Simulation summary

r2SCAN+rVV10 predicts that amorphous In57Ge22Sn13Si8 oxide (remark: a learned potential made the glass) has a phonon entropy at 300 K of 2.44 k_B per atom and a zero-point energy of 69.9 meV per atom.
r²SCAN predicts that hexagonal Rh3Zr3Mg2 (P63/mcm, no. 193) has a ΔE_hull of 11 meV per atom, a cohesive energy per atom of 5.25 eV per atom, an electronic DOS g(EF) of 0.75 per eV per atom, a band-structure Sommerfeld coefficient γ_band of 14.16 mJ/(mol K²) and a crystallographic density Dx of 7.24 g/cm^3.
PBEsol+DMFT gives rhombohedral CuCo3Mo3 (R3m, no. 160) (at 8 GPa) a Sommerfeld coefficient γ of 26.775 mJ/(mol K²).
r²SCAN gives tetragonal Ru3HfSc2 (P4/mmm, no. 123) a ΔE_hull of 4 meV per atom, a cohesive energy per atom of 6.25 eV per atom, an electronic DOS g(EF) of 0.53 per eV per atom, a band-structure Sommerfeld coefficient γ_band of 7.50 mJ/(mol K²), a crystallographic density Dx of 9.61 g/cm^3 and an energy of formation including the spin-orbit interaction of -0.696 eV per atom.
r²SCAN predicts that rhombohedral ZnNi2La (R-3m, no. 166) has a ΔE_hull of 0.0 meV per atom, a cohesive energy per atom of 4.03 eV per atom, an electronic DOS g(EF) of 0.54 per eV per atom, a band-structure Sommerfeld coefficient γ_band of 5.12 mJ/(mol K²) and a crystallographic density Dx of 7.43 g/cm^3.
PET-OMAD-S (machine-learned potential) gives rhombohedral CdMgSTe (R3m, no. 160) a lowest q = 0 optical phonon frequency ν_opt (minus sign if imaginary) of 46.83 cm^-1, an average linear CTE at 300 K of 7.564 ×10⁻⁶ K⁻¹, a macroscopic Grüneisen parameter at 300 K of 0.729, a Cp at 300 K of 94.44 J/(mol K) and a S(298.15 K) of 149.84 J/(mol K).
PBEsol with the coupling to phonons gives beta-Bi2Pd a Sommerfeld coefficient of 5.51 mJ/(mol K²). In experiments on it, the Sommerfeld coefficient is 7.38 mJ/(mol K²) (at a low temperature, by relaxation calorimetry, on a single crystal).
r²SCAN predicts that cubic MgBa2TeO6 (Fm-3m, no. 225) has a lowest q = 0 optical phonon frequency ν_opt (minus sign if imaginary) of 128.4 cm^-1, an average linear CTE at 300 K of 10.81 ×10⁻⁶ K⁻¹, a macroscopic Grüneisen parameter at 300 K of 1.693, a Cp at 300 K of 201.6 J/(mol K) and a S(298.15 K) of 210.9 J/(mol K).
r²SCAN gives tetragonal NpY4N5 (I4/m, no. 87) a ΔE_hull of 0.0 meV per atom, a cohesive energy per atom of 6.37 eV per atom, an electronic DOS g(EF) of 0.22 per eV per atom, a band-structure Sommerfeld coefficient γ_band of 5.2 mJ/(mol K²), a crystallographic density Dx of 7.49 g/cm^3 and an energy of formation including the spin-orbit interaction of -1.891 eV per atom.
r²SCAN gives orthorhombic ZnLa2Si3 (Fmmm, no. 69) a ΔE_hull of 0.0 meV per atom, a cohesive energy per atom of 4.65 eV per atom, an electronic DOS g(EF) of 0.22 per eV per atom, a band-structure Sommerfeld coefficient γ_band of 3.06 mJ/(mol K²) and a crystallographic density Dx of 5.42 g/cm^3.
r²SCAN gives orthorhombic TiMgB4 (Immm, no. 71) a ΔE_hull of 74 meV per atom, a cohesive energy per atom of 5.77 eV per atom, an electronic DOS g(EF) of 0.24 per eV per atom, a band-structure Sommerfeld coefficient γ_band of 3.36 mJ/(mol K²) and a crystallographic density Dx of 3.56 g/cm^3.
PBEsol+DMFT predicts that monoclinic FeY2C2 (C2/m, no. 12) has a Sommerfeld coefficient γ of 19.290 mJ/(mol K²).
r2SCAN+rVV10 predicts that glassy Y–Si–O (18.2 at.% Y, 18.2 at.% Si and 63.6 at.% O) (remark: a learned potential made the glass) has a phonon entropy at 300 K of 2.09 k_B per atom and a zero-point energy of 83.7 meV per atom.
r²SCAN predicts that rhombohedral Ti4ZrN2 (R-3m, no. 166) has a ΔE_hull of 102 meV per atom, a cohesive energy per atom of 6.01 eV per atom, an electronic DOS g(EF) of 0.93 per eV per atom, a band-structure Sommerfeld coefficient γ_band of 15.26 mJ/(mol K²) and a crystallographic density Dx of 5.29 g/cm^3.
r²SCAN predicts that Sc3NbSn2C2 (P3m1) has a ΔE_hull of 37 meV per atom, a cohesive energy per atom of 5.76 eV per atom, an electronic DOS g(EF) of 0.59 per eV per atom, a band-structure Sommerfeld coefficient γ_band of 11.04 mJ/(mol K²), a crystallographic density Dx of 5.83 g/cm^3 and an energy of formation including the spin-orbit interaction of -0.723 eV per atom.
PBEsol+DMFT gives trigonal V5ZrN6 (P-3m1, no. 164) (on the lattice of ZrTi5N6) a Sommerfeld coefficient γ of 43.27 mJ/(mol K²).
PBEsol+DMFT predicts that tetragonal CoRh2Mo(100) surface (I4/mmm, no. 139) (5.6 Å film) has a Sommerfeld coefficient γ of 82.72 mJ/(mol K²).
r²SCAN predicts that orthorhombic SnMg4 (Imma, no. 74) has a ΔE_hull of 132 meV per atom, a cohesive energy per atom of 2.04 eV per atom, an electronic DOS g(EF) of 0.36 per eV per atom, a band-structure Sommerfeld coefficient γ_band of 4.20 mJ/(mol K²), a crystallographic density Dx of 3.18 g/cm^3 and an energy of formation including the spin-orbit interaction of -0.023 eV per atom.
r²SCAN predicts that orthorhombic Al2Cu5Pt (Pbam, no. 55) has a ΔE_hull of 49 meV per atom, a cohesive energy per atom of 4.38 eV per atom, an electronic DOS g(EF) of 0.32 per eV per atom, a band-structure Sommerfeld coefficient γ_band of 6.08 mJ/(mol K²), a crystallographic density Dx of 9.35 g/cm^3 and an energy of formation including the spin-orbit interaction of -0.334 eV per atom.
r²SCAN gives tetragonal GaTi10Sb5 (I422, no. 97) a ΔE_hull of 0.0 meV per atom, a cohesive energy per atom of 4.49 eV per atom, an electronic DOS g(EF) of 0.88 per eV per atom, a band-structure Sommerfeld coefficient γ_band of 33.1 mJ/(mol K²), a crystallographic density Dx of 6.64 g/cm^3 and an energy of formation including the spin-orbit interaction of -0.589 eV per atom.
r²SCAN predicts that tetragonal InNb3Ta2 (P4/mmm, no. 123) has a ΔE_hull of 29 meV per atom, a cohesive energy per atom of 6.30 eV per atom, an electronic DOS g(EF) of 0.77 per eV per atom, a band-structure Sommerfeld coefficient γ_band of 10.92 mJ/(mol K²), a crystallographic density Dx of 11.27 g/cm^3 and an energy of formation including the spin-orbit interaction of -0.035 eV per atom.
PET-OMAD-S (machine-learned potential) predicts that stishovite (SiO2) (P42/mnm) has a S(298.15 K) of 25.818 J/(mol K). Experiment gives it a standard entropy of 24 J/(mol K) (polycrystal, 298.15 K, thermal relaxation calorimetry).
PET-MAD, harmonic, at constant volume, on a structure that the potential relaxed and DFT didn't predicts that monoclinic TaNF2 (P21/c, no. 14) has a harmonic phonon heat capacity at 298 K calculated with a machine-learned potential of 76.4 J/(mol K).
r²SCAN predicts that tetragonal GaCu4La2Si3 (P-4m2, no. 115) has a ΔE_hull of 26 meV per atom, a cohesive energy per atom of 4.59 eV per atom, an electronic DOS g(EF) of 0.35 per eV per atom, a band-structure Sommerfeld coefficient γ_band of 8.3 mJ/(mol K²) and a crystallographic density Dx of 6.59 g/cm^3.